- GdInPd2 (Fm-3m, 16 atoms per cell, diffraction): unit cell volume (experimental) 308.4 Å³
- AlCu2Mn (L21 (Cu2AlMn type), Fm-3m, 16 atoms per cell, high-temperature form): unit cell volume (experimental) 210.3 Å³
- MnNi3 (L1_2, Pm-3m, 4 atoms per cell): unit cell volume (experimental) 46.38 Å³
- La2TiO5 (Pnma, Z = 4, 293 K, diffraction): unit cell volume (experimental) 494.9 Å³
- CH2O (P-421c, 32 atoms per cell, 148 K, diffraction): unit cell volume (experimental) 341.8 Å³
- Rb2Se3 (Cmc21, 20 atoms per cell, crystal structure determination): unit cell volume (experimental) 680.4 Å³
- InSb (sphalerite, F-43m, 8 atoms per cell, 293 K, powder X-ray diffraction): unit cell volume (experimental) 271.7 Å³
- Na3Cr2P3S12 (P21/c, Z = 4, diffraction): unit cell volume (experimental) 1887 Å³